Calculated properties

Crystal & Space group & Case & expt. & Theory & Remark & Result \\
\hline
In₂PAs & R3̄m, #166 & - & - & MACE-MPA-0 (machine-learned potential) & - & min. optical phonon freq. at Γ (imag. as negative) 61.63 cm^-1 \\
NaCl-type ScS & - & +1.6% [001] uniaxial strain & unstrained ScS (Fm-3m): volume 17.23 Å³/atom (diffraction) & PET-MAD-S 1.6 (machine-learned potential) & - & volume 17.9 Å3/atom \\
K₂HCl & R3̄m, #166 & neutral K interstitial, periodic cell with 28 atoms & - & GGA-PBE & doubtful: the moment doesn't fit the electron count, so bands are partly filled on this k-mesh & computed max. energy gap near EF 3.512 eV; computed HOMO-LUMO energy gap ΔEHL 0.000 eV \\
Ta4NiSi & P4/mcc & - & - & r²SCAN & - & D_calc 14.23 g/cc; cohesive energy of the solid 7.30 eV per atom; N(EF) 0.69 per eV per atom \\
2H-SnS2 & P-3m1 & +1% biaxial strain in the (0001) plane, other dimensions held & unstrained SnS2 (P-3m1): band gap 2.31 eV & r2SCAN0 & - & computed band-gap energy 2.87 eV \\
Li₂Au₃Sn & P3̄m1, #164 & - & - & isotropic Eliashberg theory in PBEsol & - & isotropic Migdal–Eliashberg critical temperature 0.8 K \\
K₂PtBr₄ & P4/mmm, #123 & +2% (001) biaxial strain & - & LAK & doubtful & reciprocal of the direction-averaged inverse hole effective mass 2.253 m₀ \\
cubic K₂SiF₆ & - & - & volume 14.99 Å³/atom (diffraction) & r2SCAN+rVV10 & - & volume 13.9 Å3/atom \\
rock-salt KH & - & - & - & PBE0@PBE & - & computed band-gap energy 5.26 eV \\
AgI & F4̄3m, #216 & - & volume 34.31 Å³/atom (diffraction) & GGA-PBEsol & - & volume 33.5 Å3/atom \\
InGaBiI & P6₃mc, #186 & - & - & PBE+D3 & doubtful: it includes the strain energy of another functional's geometry & ΔEf -0.18 eV per atom \\
rock-salt LuS & Fm-3m & +1.5% biaxial strain in the (001) plane & - & GGA-PBEsol & - & intrinsic resistivity at 300 K 24.4 μΩ-cm \\
InAl₃P₄ & I4̄2m, #121 & - & - & PET-OMAD-S (machine-learned potential) & - & volume 21.6 Å3/atom \\
LaMnFeGe2 & I-4m2 & - & - & r²SCAN & - & largest atomic magnetic moment 3.55 μ_B; magnetisation μ0M 0.00 T; magnitude of the spin polarization at the Fermi level 0.0 %; energetic preference for ferromagnetism over the lowest-lying alternative ordering -60 meV per magnetic atom \\
PbBeF₄ & I4₁/a, #88 & temperature: 300 & - & r²SCAN & - & max. principal κL (300 K, BTE, r2SCAN) 1.46 W m⁻¹ K⁻¹; directionally averaged lattice thermal conductivity κl at 300 K for a monoisotopic composition (Peierls–Boltzmann equation, r2SCAN) 1.34 W m⁻¹ K⁻¹; four-phonon scattering fraction for heat-carrying modes at 300 K from the Boltzmann transport equation with r2SCAN 18 %; phonon mean free path at which the normalized cumulative κL reaches 0.5 (BTE with r2SCAN, T = 300 K) 2.6 nm \\
LiLuCr₂O₈ & I4̄, #82 & - & - & r²SCAN & - & D_calc 5.13 g/cc; E_compound − E_competing phases 36 meV/atom; cohesive energy of the solid 5.28 eV per atom \\
ThTe₄ & P4/nmm, #129 & - & - & r²SCAN & - & flat-surface solar absorptance 42 %; quasi-static Q_LSPR (−ε1/ε2) at 633 nm 0.13; reflectivity R(λ = 633 nm) 54 %; visible light transmittance of a film 10 nm thick 47 % \\
Cs2CaF4 & I4/mmm & - & - & HSE & - & computed minimum vertical gap between the valence and conduction bands 8.35 eV \\
CaNi₄In & F4̄3m, #216 & - & - & GGA-PBE & - & net magnetization 0.00 μ_B/atom \\
wurtzite-derived Mg₂SbN₃ & Cmc2₁, #36 & - & - & r2SCAN+rVV10 & - & ΔEf -0.58 eV per atom \\
Sr2YSi6 & I41/amd & - & - & r²SCAN & - & D_calc 3.70 g/cc; E_compound − E_competing phases 36 meV/atom; cohesive energy of the solid 4.43 eV per atom; N(EF) 0.25 per eV per atom \\
Zr₂TaCN₂ & P3̄m1, #164 & - & - & PBEsol, at 300 K with vibrations & - & mean atomic volume at T = 300 K from the PBEsol functional with lattice vibrations 11.73 Å3/atom \\
Ba₂ClF₃ & P4mm, #99 & - & - & r2SCAN+rVV10 & - & ΔEf -3.87 eV per atom \\
Ca5MgP4 & Pmn21 & - & - & r2SCAN+rVV10 & - & volume 24.3 Å3/atom \\